Task: estimate the HSE06 hybrid DFT result for HfMoN in P4/nmm.
Answer: electronic density of states near the Fermi level (within about 0.4 eV) 0.294 states/eV per atom

Q: What does r²SCAN with HSE06 band edges give for YSb on an InAlAs₂ (110) substrate (remark: this method failed a lab check: a barrier's change between two contacts on one III–V crystal; this method failed a lab check: a barrier's change between two nitrides or other such compounds on Si or Ge)?
A: The electron injection barrier is -0.04 eV and the hole injection barrier is 1.40 eV.

Task: estimate the r²SCAN+U shifted to the HSE06 gap result for ZnMoF6 in P-31c.
Answer: n∞ 1.63, ion-clamped dielectric constant 2.64, n at 589 nm 1.65, birefringence Δn at long wavelengths 0.025, Δn(589 nm) 0.027 and lowest photon energy with direct absorption coefficient α_dir ≥ 1 μm⁻¹ 4.45 eV

Q: What does HSE06 hybrid DFT give for a Cr_{Al} center in monoclinic Al₇BN₈ in Cm (site 4b at 0.34 0.24 0.17)?
A: The emission FWHM at 300 K for electron capture in charge state +1 is 0.73 eV.

Q: What does r2SCAN meta-GGA give for cubic Ga₅ZnO₈ in F-43m?
A: The magnetic moment is 0.0 μB/atom.

Q: What does DFT (PBEsol) give for tetragonal AgCu₂Au in I-4m2?
A: The volume per atom is 14 Å³/atom.

Q: What does r²SCAN+rVV10 give for rhombohedral CdLi₃AsSe in R-3m?
A: The magnetic moment is 0.0 μB/atom.

Q: What does r2SCAN meta-GGA give for trigonal IrLi₂AgH₆ in P-3m1 (+1% biaxial strain in the (0001) plane, other dimensions held)?
A: The theoretical energy gap is 2.3 eV.

Task: estimate the r²SCAN+SOC result for conduction electrons in tetragonal ordered Mg₀.₂₅Cd₀.₅Zn₀.₂₅Se in I-4.
Answer: Seebeck coefficient α for a doping density of 1e+18/cm³ at 600 K -339 μV/K, Seebeck coefficient α for a doping density of 1e+19/cm³ at 600 K -159 μV/K and Seebeck coefficient α for a doping density of 1e+20/cm³ at 600 K -49 μV/K

Task: estimate the r2SCAN meta-GGA result for SrAm2(PO4)2 in R-3m.
Answer: absolute difference between majority- and minority-spin VBM energies 4.41 eV and opposite-spin CBM relative to the overall CBM 0.61 eV

Task: estimate the r²SCAN+rVV10 result for Cr(110) on SrF2(110) (fluorite structure) (remark: this method failed a lab check: a work of adhesion's change between two substrates).
Answer: work of separation W_sep 0.650 J/m², adhesion energy Wad (capped at twice the metal's surface energy) 0.649 J/m² and Young contact angle θY 142 °

Task: estimate the r2SCAN meta-GGA result for tetragonal In₈IrYb₂ in P4/mmm.
Answer: single-axis rms displacement u_rms (Yb, 0 K) 0.035 Å, single-axis rms displacement u_rms (Ir, 0 K) 0.032 Å and single-axis rms displacement u_rms (In, 0 K) 0.041 Å

Task: estimate the r2SCAN meta-GGA result for orthorhombic InAuCa₄N₂ in Amm2.
Answer: ε2^inter(0.5 eV) 24, ε2^inter(0.75 eV) 17, ε2^inter(1 eV) 16, ε2^inter(1.25 eV) 12, ε2^inter(1.5 eV) 11 and ε2^inter(2 eV) 8.8

Q: What does HSE06+SOC give for electrons in Al2O3 in Pna21?
A: The Seebeck coefficient α for a doping density of 1e+18/cm³ at 900 K is -513 μV/K, the Seebeck coefficient α for a doping density of 1e+19/cm³ at 900 K is -317 μV/K and the Seebeck coefficient α for a doping density of 1e+20/cm³ at 900 K is -139 μV/K.

Q: What does r2SCAN meta-GGA give for monoclinic Au₂Ag₂La in C2/m?
A: The bulk elastic modulus is 83 GPa.

Q: What does r2SCAN meta-GGA give for orthorhombic AlCoFe₁₄ in Cmmm?
A: The Fe–Fe nearest-neighbor distance is 2.44 Å, the minimum iron–cobalt bond distance d_min is 2.46 Å and the minimum iron–aluminum bond distance d_min is 2.48 Å.

Q: What does HSE06 hybrid DFT give for orthorhombic Rh₅Mo₃ in Amm2?
A: The theoretical energy gap is 0.0 eV.

Q: What does r²SCAN with HSE06 band edges give for a Hᵢ center in monoclinic AlCa₃N₃ in P2₁/c (in the growth that favours it most) (remark: further charges may be stable)?
A: The formation energy (charge +1, Fermi level at VBM) is -0.98 eV and the formation energy (charge -1, Fermi level at VBM) is 3.88 eV.

Q: What does r²SCAN+rVV10 give for monoclinic InMn₂Tl₂Se₆ in C2/m?
A: The magnetic moment is 0.6 μB/atom.

Task: estimate the r²SCAN+rVV10 result for monoclinic C₂₂H₂₇Cl₂NPb in C2.
Answer: electric field gradient (EFG) Vzz at nitrogen nuclei 0.27 ×10²¹ V/m², asymmetry parameter η of the N EFG tensor 0.35, N quadrupolar coupling constant CQ (absolute value) 0.133 MHz, N NQR frequency ν_NQR (highest line) 0.111 MHz, electric field gradient (EFG) Vzz at lead nuclei 92.8 ×10²¹ V/m² and asymmetry parameter η of the Pb EFG tensor 0.05

Task: estimate the r2SCAN meta-GGA result for tetragonal Cu₃Zr₂Sc in P4/mmm.
Answer: elastic tensor component C11 159 GPa, elastic tensor component C12 83.7 GPa, elastic tensor component C13 95.7 GPa, elastic tensor component C33 152 GPa, elastic tensor component C44 48.6 GPa and elastic tensor component C66 45.5 GPa

Q: What does r²SCAN+rVV10 give for C20H18O8 in P-1?
A: The volume per atom is 9 Å³/atom.
In experiments on C20H18O8 (P-1), the volume is 9.55 Å³/atom (200 K, diffraction).

Q: What does r2SCAN meta-GGA give for tetragonal AuNbTi₂ in P4/mmm?
A: The bulk elastic modulus is 149 GPa.

Task: estimate the DD-r²SCANH with spin-orbit coupling result for germanium (on the r2SCAN structure).
Answer: theoretical Eg (direct) 0.52 eV